C19H13ClO2 (#4) was studied in r2SCAN+rVV10 shifted to the HSE06 gap, where its refractive index n_b at 589 nm equals 1.86, its refractive index at 589 nm nearly parallel to a* equals 1.94 and its n(589 nm) at 5° from c equals 2.15.
GeTe2 (#14) (temperature: 900, bands: hse06, carriers: holes, doping: 19) was studied in phonons at Γ and the response to a field (r2SCAN+rVV10), where its DC dielectric constant specified in the AMSET settings equals 17.5 and its effective POP energy equals 6 meV.
Within r2SCAN+rVV10, (H5O2)2(SO4) (P-421c) is found to have an atomic volume of 8.8 A^3/atom. Experimentally, (H5O2)2(SO4) (P-421c) has a volume of 9.36 Å³/atom (diffraction).
Hf3Cu4Si2 (#189) was studied in r2SCAN, where its ε_1 at 633 nm equals 9.6 and its imaginary dielectric function ε_2(633 nm) equals 22.
CaAu2(SO4)4 (#12) was studied in r2SCAN, where its shear modulus G equals 18.4 GPa, its Young's modulus equals 45.6 GPa, its negative ratio of transverse to axial strain equals 0.24, its D_calc equals 4.12 g/cm³, its B equals 23.3 GPa and its A^U equals 2.4.
Within r2SCAN with spin–orbit coupling, electrons in BiSiTe3 (#162) (remark: The undoped crystal's own electrons and holes change the coefficient by 10 μV/K or more up to 10¹⁸ per cm³ at 600 K and up to 10¹⁹ at 900 K, and the second set's often at heavier doping and lower temperature too. Those values hang on the gap, and on giving electrons and holes the same relaxation time. r2SCAN usually makes a gap too narrow. HSE06 gives these bands a gap of 0.34 eV) is found to have a highest power factor normalised by the relaxation time at 300 K with a Seebeck coefficient of magnitude no less than 100 microvolts per K of 1.8 ×10¹⁰ W/(m K² s) and a highest power factor normalised by the relaxation time at 600 K with a Seebeck coefficient of magnitude no less than 100 microvolts per K of 8.4 ×10¹⁰ W/(m K² s).
Within r2SCAN, SrSi(AsO4)2 (#12) (remark: has imaginary modes; without LO-TO splitting) is found to have a highest optical phonon frequency at Γ of 969 cm^-1.
Within r2SCAN with HSE06 band edges, RuZn3 on InAs(001) (remark: this method failed its lab check) is found to have an n-SBH of -0.43 eV and a p-SBH of 0.68 eV.
Within PET-OMat-S (machine-learned potential), PdPtNi4B2 (Amm2) (+0.8% biaxial strain in the (001) plane) is found to have an atomic volume of 10.7 A^3/atom.
Within PBEsol, Ti4Ta4SiGe3 (#38) is found to have an atomic volume of 16.6 A^3/atom.
Within r2SCAN, La5Sn3O (I4/mcm) is found to have an average volume of lanthanum atoms by Bader partitioning of 26.1 Å^3, an average volume of tin atoms by Bader partitioning of 44.2 Å^3 and an average volume of oxygen atoms by Bader partitioning of 14.6 Å^3.
Within r2SCAN+U, Cu2CoF6 (#9) (absolute temperature 300 K) is found to have a volumetric heat capacity at constant volume of 3.00 MJ/(m³ K).
Lu4InGaN2 (#187) was studied in HSE06, where its bulk modulus B_0 equals 103 GPa.
MgV2S4 (Fd-3m) (spins tetrahedral) was studied in PBEsol, where its magnetic moment equals 0.00 μ_B/atom.
BaAg2InSn (Imm2) was studied in r2SCAN, where its average volume of barium atoms by Bader partitioning equals 28.5 Å^3, its average volume of silver atoms by Bader partitioning equals 25.4 Å^3, its average volume of indium atoms by Bader partitioning equals 26.0 Å^3 and its average volume of tin atoms by Bader partitioning equals 30.7 Å^3.
The tellurium vacancy in AgCdAlTe3 (#8) (under growth conditions most conducive to the defect, on the 2a site at (0.5, 0, 0.26)) was studied in r2SCAN+rVV10 with HSE06 band edges, where its formation energy for E_F in the middle of the band gap equals 1.97 eV.
Sr2LaNbO6 (C2/m) was studied in r2SCAN shifted to the HSE06 gap, where its direct absorption edge (α = 1 μm⁻¹) equals 5.06 eV, its calculated excess of the optical onset over the energy gap equals 0.39 eV, its direct absorption edge (α = 10 μm⁻¹) equals 5.32 eV, its 589 nm absorption coefficient due to k-conserving transitions equals 0.00 per μm and its photovoltaic efficiency limit of a 0.5 μm film from direct optical transitions equals 0.0 %.
Zn4InAlO7 (#194) was studied in r2SCAN, where its formation energy from the elements equals -2.02 eV per atom.
Within r2SCAN shifted to the HSE06 gap, SrWN3 (#12) is found to have a calculated excess of the optical onset over the energy gap of 0.12 eV, a direct absorption edge (α = 10 μm⁻¹) of 2.36 eV, a 589 nm absorption coefficient due to k-conserving transitions of 0.00 per μm and a photovoltaic efficiency limit of a 0.5 μm film from direct optical transitions of 15.3 %.
Within HSE06, Sc2O2Se (I4/mmm) is found to have a calculated E_gap of 1.91 eV.
Within HSE06, Ti2Sb2TeSe (#44) (remark: doubtful: it includes the strain energy of another functional's geometry) is found to have a formation energy from the elements of -0.65 eV per atom.
Mg2Ag4Ga (#1) was studied in r2SCAN, where its average QTAIM charge of Mg equals 1.52 e, its average QTAIM charge of Ag equals -0.73 e and its average QTAIM charge of Ga equals -0.11 e.
Within r2SCAN+U, CsCrTiF6 (#5) is found to have an average volume of cesium atoms by Bader partitioning of 39.3 Å^3, an average volume of chromium atoms by Bader partitioning of 10.6 Å^3, an average volume of titanium atoms by Bader partitioning of 8.1 Å^3 and an average volume of fluorine atoms by Bader partitioning of 15.5 Å^3.
Within r2SCAN, YAg3In2 (#12) is found to have a lightness (L*) of 83, an a* value of 1, a b* of 3 and a chroma in the CIE L*a*b* colour space of 3.
Sc3AlO (Cmmm) was studied in r2SCAN, where its bulk modulus B_0 equals 101 GPa.
a film of Au (111) on Mg-terminated MgB2 (0001) (aluminium diboride structure) was studied in r2SCAN+rVV10 (remark: this method failed its lab check), where its interfacial work of separation equals 3.21 J/m², its adhesion work (no more than twice the surface energy of the metal) equals 2.45 J/m² and its contact angle equals 0 degrees.
Within r2SCAN+rVV10 with HSE06 band edges, a hydrogen interstitial in Mg4Se3S (#31) is found to have a transition level (-/+) above E_v of 2.07 eV and a transition level (-/+) below E_c of 1.79 eV.
Within HSE06, the (100) facet of Cd2SnAs4 (#62) (top layer As, then Cd2SnAs, from the bulk band edges) is found to have a surface electron affinity χ of 4.26 eV.
A dilute Si solute in TiTaC2 (#123) was studied in r2SCAN (remark: it replaces Ta), where its heat of solution ΔH_sol at the solubility limit equals 3.10 eV and its solute relaxation volume equals -4.9 Å³ per solute atom.
Within r2SCAN, CsGaO2 (#61) is found to have an average QTAIM charge of Cs of 0.84 e, an average QTAIM charge of Ga of 1.93 e and an average QTAIM charge of O of -1.39 e.
Within r2SCAN, YSc2RhPd2Sn3 (#38) is found to have a formation energy from the elements of -0.93 eV per atom.
Within r2SCAN+rVV10, the 121Sb Mössbauer spectrum of Rb3In2Sb3 (#63) is found to have an average isomer shift relative to InSb of -0.09 mm/s.